DFT results

orthorhombic HfO7Ta2 (space group Pnna)
functional: r²SCAN
remark: without LO-TO splitting
highest optical phonon frequency at Γ: 953 cm⁻¹

triclinic Cu3Na3P2S8 (space group P1)
functional: PET-OMat-S (machine-learned potential)
remark: without LO-TO splitting
highest optical phonon frequency at Γ: 519 cm⁻¹

CsKOsO4 (space group I-4)
functional: r²SCAN
remark: without LO-TO splitting
highest optical phonon frequency at Γ: 895 cm⁻¹

Co2AuCu (space group P4/mmm)
functional: PBEsol
remark: without LO-TO splitting
highest optical phonon frequency at Γ: 244 cm⁻¹

tetragonal CCo2MgRu (space group P4/mmm)
functional: SevenNet-0 (machine-learned potential)
remark: without LO-TO splitting
highest optical phonon frequency at Γ: 549 cm⁻¹

ThRu4P12 (space group Im-3)
functional: r²SCAN
remark: without LO-TO splitting
highest optical phonon frequency at Γ: 427 cm⁻¹

tetragonal Ag5NO4Se (space group P4/nmm)
functional: MACE-MPA-0 (machine-learned potential)
remark: without LO-TO splitting
highest optical phonon frequency at Γ: 693 cm⁻¹

orthorhombic Cu3Er2S5Tl (space group Cmcm)
functional: r²SCAN
remark: without LO-TO splitting
highest optical phonon frequency at Γ: 350 cm⁻¹

monoclinic Ag3BiCd2O6 (space group C2/m), -3% biaxial strain parallel to (010)
functional: MACE-MPA-0 (machine-learned potential)
remark: without LO-TO splitting
highest optical phonon frequency at Γ: 545 cm⁻¹

Li2O2 (space group Immm)
functional: r²SCAN
remark: has imaginary modes; without LO-TO splitting
highest optical phonon frequency at Γ: 906 cm⁻¹
measured: Li2O2 (P63/mmc): highest zone-centre phonon 790 cm⁻¹ (powder, Raman)

tetragonal F6K2NaZn (space group I4/m)
functional: r²SCAN
remark: doubtful; without LO-TO splitting
highest optical phonon frequency at Γ: 487 cm⁻¹

monoclinic AsBi3S3Te3 (space group Pm), using the Bi3SbS3Te3 cell parameters
functional: PET-OMat-S+D3(BJ) (machine-learned potential)
remark: without LO-TO splitting
highest optical phonon frequency at Γ: 233 cm⁻¹